DFT results

Within PBEsol, MgTa2S6 (space group Imm2) (remark: without LO-TO splitting) is found to have a top optical phonon of 471 cm⁻¹.
the RhCu2Al3 (11-20) surface (space group P-3m1) (8.4 Å slab) was studied in HISS (remark: doubtful), where its density of states within about 0.2 eV of the Fermi level equals 0.286 states/eV per atom.
As measured, Sb2Se3 (Pnma) has a bulk modulus of 30 GPa (powder, pressure-volume equation of state). orthorhombic antimony selenide was studied in r²SCAN+rVV10, where its bulk modulus equals 27 GPa.
Within HSE06, LiI·2H2O (space group P-1) is found to have a calculated least direct gap of 4.99 eV, a calculated band gap with spin-orbit coupling of 4.73 eV and a calculated least direct gap with spin-orbit coupling of 4.73 eV.
Within HSE06+SOC, electrons in BaPd2P4 (space group I4/mmm) is found to have a Seebeck coefficient at 300 K (doping 1e+18 per cm³) of 24 μV/K, a Seebeck coefficient at 300 K (doping 1e+19 per cm³) of 25 μV/K, a Seebeck coefficient at 300 K (doping 1e+20 per cm³) of 25 μV/K and a Seebeck coefficient at 300 K (doping 1e+21 per cm³) of -9 μV/K.
Within r2SCAN, ScMgCu2 (space group P63/mmc) is found to have a shear modulus of 36.7 GPa, a Young's modulus of 96.5 GPa, a Poisson ratio of 0.31, a density of 4.93 g/cm³, a hydrostatic bulk modulus of 86.2 GPa and a universal anisotropy index of 0.11.
Within vdW-DF2, KHCl2 (space group R-3m) is found to have a lowest optical phonon at the zone centre (negative if imaginary) of 82.31 cm⁻¹.
Cs2SiTe2S (space group C2/m) was studied in r²SCAN+rVV10, where its volume equals 40.6 Å³ per atom.